DFT results

## trigonal CsScHgF6 [P312, no. 149], neutral point defect Kr_i, pure-element reservoirs, 27-atom supercell
DFT (PBEsol) results
defect formation energy: 0.83 eV

## orthorhombic ordered Mg0.2Zn0.8 [Cmcm, no. 63]
DFT (r2SCAN) results
electronic DOS at the Fermi energy: 0.24 per eV per atom

## monoclinic Li3PmBi2S6 [C2/m, no. 12]
DFT (r2SCAN) results
volume: 21.7 Å^3/atom

## rhombohedral CsHoS2 [R-3m, no. 166], 300 K
r2SCAN+rVV10 results
lattice thermal conductivity (kL): 4.1 W/mK
kL (no isotope scattering): 4.1 W/mK
κ_lat (grain size 100 nm): 2.9 W/mK
lattice contribution to the thermal diffusivity: 3.0 mm²/s
CV: 1.39 MJ/(m³ K)
anharmonic phonon linewidth as a percentage of phonon frequency (weighted by heat capacity): 1.7

## lithiowodginite (LiTa3O8), mobile holes (h⁺)
r2SCAN + spin-orbit coupling results
thermoelectric power at 900 K and a carrier density of 1e+18 cm⁻³: 808 uV/K
thermoelectric power at 900 K and a carrier density of 1e+19 cm⁻³: 610 uV/K
thermoelectric power at 900 K and a carrier density of 1e+20 cm⁻³: 412 uV/K
thermoelectric power at 900 K and a carrier density of 1e+21 cm⁻³: 221 uV/K

## NiIrSe6 [P-1]
DFT (r2SCAN) results
net magnetization: 0.00 μB per atom

## In4BAs3Sb2 [Cm]
PET-OMat-S (machine-learned potential) results
B0: 50 GPa

## RuSi1−xGex (x = 0.375) [P2_13, no. 198], disordered solid solution
DFT (r2SCAN) results
formation energy from the elements: -0.50 eV atom⁻¹

## Ba3ZnMo2O9 [C2]
hybrid DFT (HSE06) results
calculated bandgap: 1.27 eV

## trigonal TlPbTmCl6 [P-31c, no. 163]
r2SCAN+rVV10 results
energy separation between the two highest valence bands: 0.00 eV

## 4Hb-TaS2
rVV10 results
volume: 19.7 Å^3/atom
expt.: TaS2 (Fmm2): volume 35.06 Å³/atom (diffraction)

## IrZnGa4 [I4/mcm], neutral H interstitial, 24-atom cell
TM results
DOS near EF (about ±0.4 eV): 0.365 states/eV per atom